First-principles data

Rb2LaNb2O7 (rubidium lanthanum niobium oxide) (No. 63) by DFT (r2SCAN) → average volume per atom 15.2 A^3/atom
LaMgSi (lanthanum magnesium silicide) (No. 62) by DFT (r2SCAN) → average volume per atom 24.4 A^3/atom
PbTi2O6 (C2/m) by hybrid DFT (HSE06) → average volume per atom 11.9 A^3/atom
KLiTe (potassium lithium telluride) (No. 62) by optPBE-vdW → average volume per atom 29.4 A^3/atom; vs experiment: KLiTe (P4/nmm): volume = 30.12 Å³/atom (diffraction)
W4Se5Te3 (No. 8), +3.6% strain applied along the [010] axis by PET-OMat-S+D3(BJ) (machine-learned potential) → average volume per atom 22.3 A^3/atom
Tl2CuCl3F (Immm) by r²SCAN+U → average volume per atom 24.1 A^3/atom
C15 Cr2Zr (No. 227) by RPBE → average volume per atom 15.5 A^3/atom; vs experiment: volume = 15.65 Å³/atom (diffraction)
Cs2U2O7 (cesium uranium oxide) (No. 12), +2.25% biaxial strain parallel to (001) by r²SCAN+D3(BJ) → average volume per atom 20.0 A^3/atom
Ba6Sb2P (No. 14) by r²SCAN+rVV10 → average volume per atom 44.7 A^3/atom
Mg-Cu compound MgCu8 (No. 139) by DFT (r2SCAN) → average volume per atom 12.1 A^3/atom
Ti-Nb-Mo-Cu compound TiNbMoCu (No. 216), +0.5% biaxial strain parallel to (001) by DFT (r2SCAN) → average volume per atom 15.6 A^3/atom
MoRu3 (P-6m2) by DFT (r2SCAN) → average volume per atom 14.0 A^3/atom
Cs-Rb-Au compound Cs3RbAu4 (No. 194) by DFT (r2SCAN) → average volume per atom 58.1 A^3/atom
YScSi2 (yttrium scandium silicide) (No. 38) by DFT-PBEsol → average volume per atom 19.4 A^3/atom
Ti-Ru-Al compound TiRuAl5 (No. 123) by hybrid DFT (HSE06) → average volume per atom 15.9 A^3/atom
ScAsF8 (No. 31) by r²SCAN+rVV10 → average volume per atom 15.3 A^3/atom
ZrHfSe4 (zirconium hafnium selenide) (No. 12) by r²SCAN+rVV10 → average volume per atom 25.4 A^3/atom
Y-Ni-Cu compound YNiCu (No. 51) by DFT (r2SCAN) → average volume per atom 17.6 A^3/atom
Sc3Rh2Ge4 (scandium rhodium germanide) (No. 12) by DFT (r2SCAN) → average volume per atom 17.5 A^3/atom
bcc Sn (Im-3m) by mBEEF → average volume per atom 25.8 A^3/atom; vs experiment: Sn (I41/amd): volume = 27.05 Å³/atom (diffraction)
BaS2 (barium sulfide) (No. 71) by DFT (r2SCAN) → average volume per atom 30.6 A^3/atom; vs experiment: BaS2 (C2/c): volume = 29.04 Å³/atom (diffraction)
La-Au compound LaAu2 (No. 141) by DFT (r2SCAN) → average volume per atom 25.3 A^3/atom
Sn3C3Pb2 (No. 160) by rev-vdW-DF2 → average volume per atom 22.3 A^3/atom
Au-Cu-Sn compound Au2CuSn (No. 160) by BEEF-vdW → average volume per atom 20.3 A^3/atom